Computed values

Compound & Symmetry & System & Theory & Remark & Result & lab value \\
\hline
C$_{2}$Cs$_{2}$Pd & P-3m1, #164 & - & PET-OMAD-S (machine-learned potential) & - & linear CTE α$_{avg}$ (300 K) 22.02 ppm/K; overall Grueneisen parameter (T = 300 K) 1.273; C$_{p}$ at room temperature 108.95 J/(mol K); standard entropy at 298.15 K 197.15 J/(mol K) & - \\
Al$_{3}$As$_{4}$Ga & P-43m, #215 & - & PBEsol & - & linear CTE α$_{avg}$ (300 K) 4.405 ppm/K; overall Grueneisen parameter (T = 300 K) 0.583; C$_{p}$ at room temperature 179.36 J/(mol K); standard entropy at 298.15 K 232.32 J/(mol K) & - \\
B$_{4}$P$_{3}$Sb & P-43m, #215 & - & PET-OMAD-S (machine-learned potential) & - & linear CTE α$_{avg}$ (300 K) 3.490 ppm/K; overall Grueneisen parameter (T = 300 K) 0.709; C$_{p}$ at room temperature 129.60 J/(mol K); standard entropy at 298.15 K 106.64 J/(mol K) & - \\
AgBr$_{4}$Li$_{3}$ & Pm-3m, #221 & - & PET-OMAD-S (machine-learned potential) & - & linear CTE α$_{avg}$ (300 K) 31.88 ppm/K; overall Grueneisen parameter (T = 300 K) 1.772; C$_{p}$ at room temperature 202.24 J/(mol K); standard entropy at 298.15 K 337.76 J/(mol K) & - \\
zinc-blende indium(III) phosphide (InP) & - & - & PBEsol & - & linear CTE α$_{avg}$ (300 K) 4.499 ppm/K; overall Grueneisen parameter (T = 300 K) 0.610; C$_{p}$ at room temperature 45.32 J/(mol K); standard entropy at 298.15 K 64.52 J/(mol K) & linear thermal expansion coefficient 4.5 10⁻⁶/K (cubic), Grüneisen parameter 0.6 (high-temperature value, thermal expansion), heat capacity 47 J/(mol K) (zincblende), standard entropy 59.8 J/(mol K) (298.15 K, evaluated compilation) \\
fluorite CdF2 & Fm-3m & - & PBEsol & doubtful & linear CTE α$_{avg}$ (300 K) 18.48 ppm/K; overall Grueneisen parameter (T = 300 K) 2.112; C$_{p}$ at room temperature 69.72 J/(mol K) & linear thermal expansion coefficient 19 10⁻⁶/K (fluorite), Grüneisen parameter 2.447 (fluorite, 295 K), heat capacity 66.9 J/(mol K) (298.15 K) \\
Ga$_{3}$NiRu$_{2}$ & P-3m1, #164 & - & PET-OMAD-S (machine-learned potential) & - & linear CTE α$_{avg}$ (300 K) 10.99 ppm/K; overall Grueneisen parameter (T = 300 K) 2.144; C$_{p}$ at room temperature 143.16 J/(mol K); standard entropy at 298.15 K 185.40 J/(mol K) & - \\
B$_{8}$MgSc$_{3}$ & P6/mmm, #191 & - & PBEsol & - & linear CTE α$_{avg}$ (300 K) 6.085 ppm/K; overall Grueneisen parameter (T = 300 K) 1.236; C$_{p}$ at room temperature 195.7 J/(mol K); standard entropy at 298.15 K 134.6 J/(mol K) & - \\
YCu & Pm-3m & - & PBEsol & - & linear CTE α$_{avg}$ (300 K) 12.91 ppm/K; overall Grueneisen parameter (T = 300 K) 1.466; C$_{p}$ at room temperature 50.36 J/(mol K); standard entropy at 298.15 K 86.08 J/(mol K) & - \\
B1 zirconium monocarbide (ZrC) & - & - & PBEsol & - & linear CTE α$_{avg}$ (300 K) 5.395 ppm/K; overall Grueneisen parameter (T = 300 K) 1.562; C$_{p}$ at room temperature 37.94 J/(mol K); standard entropy at 298.15 K 33.04 J/(mol K) & linear thermal expansion coefficient 6.93 10⁻⁶/K (293 to 1273 K, push-rod dilatometry), heat capacity 37.9 J/(mol K) (298 K), standard entropy 33.32 J/(mol K) (298 K) \\
Mg3ZnO4 & Pm-3m & - & PET-OMAD-S (machine-learned potential) & - & linear CTE α$_{avg}$ (300 K) 12.09 ppm/K; overall Grueneisen parameter (T = 300 K) 1.803; C$_{p}$ at room temperature 158.64 J/(mol K); standard entropy at 298.15 K 129.92 J/(mol K) & - \\
C$_{2}$HfZr & P4/mmm, #123 & - & PET-OMAD-S (machine-learned potential) & - & linear CTE α$_{avg}$ (300 K) 5.268 ppm/K; overall Grueneisen parameter (T = 300 K) 1.397; C$_{p}$ at room temperature 76.88 J/(mol K); standard entropy at 298.15 K 76.12 J/(mol K) & - \\
zinc-blende beryllium sulphide (BeS) & - & - & PBE & - & linear CTE α$_{avg}$ (300 K) 6.366 ppm/K; overall Grueneisen parameter (T = 300 K) 0.850; C$_{p}$ at room temperature 36.64 J/(mol K); standard entropy at 298.15 K 30.44 J/(mol K) & heat capacity 34 J/(mol K) (298 K), standard entropy 34 J/(mol K) (cubic) \\
B$_{4}$Co$_{6}$LuY & P6/mmm, #191 & - & PBEsol & - & linear CTE α$_{avg}$ (300 K) 7.501 ppm/K; overall Grueneisen parameter (T = 300 K) 1.554; C$_{p}$ at room temperature 253.1 J/(mol K); standard entropy at 298.15 K 269.8 J/(mol K) & - \\
B2 AlIr & Pm-3m, #221 & at 2.5 GPa & PBE & - & linear CTE α$_{avg}$ (300 K) 7.941 ppm/K; overall Grueneisen parameter (T = 300 K) 2.086; C$_{p}$ at room temperature 45.74 J/(mol K); standard entropy at 298.15 K 55.78 J/(mol K) & - \\
cubic barium fluoride (BaF2) & Fm-3m, #225 & - & PET-OMAD-S (machine-learned potential) & - & linear CTE α$_{avg}$ (300 K) 20.59 ppm/K; overall Grueneisen parameter (T = 300 K) 1.899; C$_{p}$ at room temperature 72.54 J/(mol K); standard entropy at 298.15 K 98.88 J/(mol K) & Grüneisen parameter 1.8 (298 K), heat capacity 71.19 J/(mol K) (298.15 K, evaluated compilation), standard entropy 23.3 cal/(mol K) \\